Calculated properties

| crystal | space group | case | functional | remark | result | experiment |
|---|---|---|---|---|---|---|
| FeCu2 | Fmmm | - | PBEsol+DMFT | not the ground state | largest lasting moment of a d shell in the paramagnet 2.041 μB; largest instantaneous moment of a d shell 2.450 μB | - |
| Cu2SnF8 | C2/m | - | r2SCAN+U | - | energy above hull 47 meV/atom; density 4.84 g/cm³; formation energy with spin-orbit coupling -2.216 eV/atom | - |
| VSn2S6 | R-3 | - | HSE06+D3(BJ) | - | volume 20.1 Å³ per atom | - |
| Rb3CuCl5 | Ibam | - | r2SCAN+rVV10 | - | site moments (Cu) 0.60 μB | - |
| Be4As2Te | P42/nmc | - | r2SCAN+rVV10 | - | formation energy -0.23 eV per atom | - |
| La2Ni3AlSi4 | P-4m2 | - | r2SCAN meta-GGA | - | volume 16.7 Å³ per atom | - |
| ordered In0.4Ga0.6P0.6As0.4 | R3m | neutral missing Ga atom (site 3 of 3), 40-atom host supercell | HSE06 hybrid DFT | doubtful: the run may have ended in a false, metastable or unconverged electronic or spin state | theoretical widest gap near the Fermi level 0.945 eV; theoretical gap between filled and empty levels 0.000 eV | - |
| K2SrSnS4 | I-42m | (001) in-plane biaxial strain of -4.5% | DFT (PBEsol) | - | volume 24.1 Å³ per atom | - |
| Ba4RhAu | P21/c | - | r2SCAN meta-GGA | - | states at the Fermi level per eV per atom of its element (Ba 5d) 0.37; states at the Fermi level per eV per atom of its element (Rh 4d) 0.093; states at the Fermi level per eV per atom of its element (Au 5d) 0.014 | - |
| Cs(NH3)OH | P21/c | (001) facet, outermost layer H (out of CsH2), subsurface H, N, a half-occupied layer of H, N, H, Cs, a half-occupied layer of H, H, CsH (out of CsH2) and H, from the bulk band edges | HSE06 hybrid DFT | - | surface ionization energy 5.15 eV | - |
| SrNi2Cu | R3m | - | r2SCAN meta-GGA | - | plasma frequency 4.63 eV; rms Fermi velocity 5.40 ×10⁵ m/s; resistivity times mean free path 13.5 ×10⁻¹⁶ Ω m²; lowest plasma frequency 2.94 eV; highest plasma frequency 5.27 eV; resistivity times mean free path along best axis 10.4 ×10⁻¹⁶ Ω m² | - |
| ThGeTe | I4/mmm | conduction-band electrons | HSE06+SOC | - | Seebeck coefficient at 300 K (doping 1e+21 per cm³) -38 μV/K | - |
| CuGa5S8 | P-42m | - | r2SCAN+SOC | - | undoped Seebeck coefficient (a, 900 K) -569 μV/K; undoped Seebeck coefficient (c, 900 K) -822 μV/K | - |
| GaH2(BH4) | C2/c | - | r2SCAN+rVV10 | without LO-TO splitting | highest zone-center phonon frequency 2531 cm⁻¹ | - |
| KScCl4 | Pbcn | - | r2SCAN+SOC | - | valence spin splitting 0.00 meV; valence spin splitting coefficient α 0.00 eV Å; conduction spin splitting 0.00 meV; conduction spin splitting coefficient α 0.00 eV Å | - |
| Mn3Al2B2 | Cmmm | - | r2SCAN meta-GGA | - | formation energy -0.35 eV per atom | - |
| ZrMnIr2 | P4/mmm | - | r2SCAN meta-GGA | - | field gradient Vzz (Zr) -2.77 ×10²¹ V/m²; field gradient's asymmetry (Zr) 0.12; quadrupole coupling size (Zr) 11.8 MHz; highest NQR line (Zr) 3.52 MHz; field gradient Vzz (Mn) -0.97 ×10²¹ V/m²; field gradient's asymmetry (Mn) 0.65 | - |
| Ba2AgGa7 | P-4m2 | - | r2SCAN meta-GGA | - | field gradient Vzz (Ba) -3.78 ×10²¹ V/m²; field gradient's asymmetry (Ba) 0.80; quadrupole coupling size (Ba) 21.6 MHz; highest NQR line (Ba) 11.9 MHz; field gradient Vzz (Ag) -3.39 ×10²¹ V/m²; field gradient's asymmetry (Ag) 0.00 | - |
| lithium niobite (LiNbO2) | - | ε_[11-20] = -3.6%, uniaxial | DFT (PBEsol) | - | volume 9.2 Å³ per atom | unstrained LiNbO2 (P63/mmc): volume 9.66 Å³/atom (diffraction) |
| Cu3Ni(OH)6Br2 | R-3m | - | r2SCAN+U | - | net magnetic moment 0.00 μB per atom | - |
| Sn5BiSe6 | C2/m | (010) facet, thickness t = 12.4 Å | HSE06 hybrid DFT | - | theoretical band gap 0.00 eV | - |
| V3PN | Cmcm | - | DFT (PBEsol) | - | shear modulus 113 GPa; Young's modulus 295 GPa | - |
| Sc3Ti5N8 | R-3m | - | r2SCAN+rVV10 | - | formation energy -2.11 eV per atom | - |
| LiYS2 | R-3m | - | r2SCAN meta-GGA | - | electron Frohlich coupling 1.74; electron polaron binding 78 meV; electron polaron mass 0.70 m_e; hole Frohlich coupling 2.56; hole polaron binding 117 meV; hole polaron mass 2.0 m_e | - |
| NaLa6OsI12 | R-3 | - | r2SCAN+rVV10 | - | elastic constant (C11) 33.8 GPa; elastic constant (C12) 11.0 GPa; elastic constant (C13) 10.6 GPa; elastic constant (C33) 25.6 GPa; elastic constant (C44) 11.6 GPa; elastic constant (C14) 4.8 GPa | - |
| Pb5HgSe3Te3 | P3m1 | - | HSE06 hybrid DFT | - | theoretical smallest direct gap 1.043 eV | - |
| TaNi2Au | I-4m2 | - | r2SCAN meta-GGA | - | net spin moment (with spin-orbit coupling) 0.21 μB per formula unit | - |
| WVS2Se2 | P-6m2 | - | rMS-RPBEl | doubtful: it includes the strain energy of another functional's geometry | formation energy -0.61 eV per atom | - |
| Mg0.5625Zn0.4375Te/AlSb, (110) orientation, at the in-plane lattice constant of Mg0.5625Zn0.4375Te | - | - | HSE06+SOC | - | hole barrier from the first layer into the second -0.967 eV; theoretical first layer's gap 2.45 eV; theoretical second layer's gap 1.38 eV | - |
| K2NaCo(NO2)6 | Fm-3 | - | r2SCAN+U | - | elastic constant (C11) 56.1 GPa; elastic constant (C12) 19.0 GPa; elastic constant (C44) 18.1 GPa | - |
| ordered W0.5Mo0.5N | P-6m2 | - | PBEsol+DMFT | - | largest lasting moment of a d shell in the paramagnet 0.111 μB; largest instantaneous moment of a d shell 1.714 μB; mass enhancement of the quasiparticles 1.088 | - |
| La2ZnVO6 | R-3 | - | HSE06 hybrid DFT | - | theoretical gap between filled and empty levels 2.770 eV; largest spin moment on one atom 0.840 μB | - |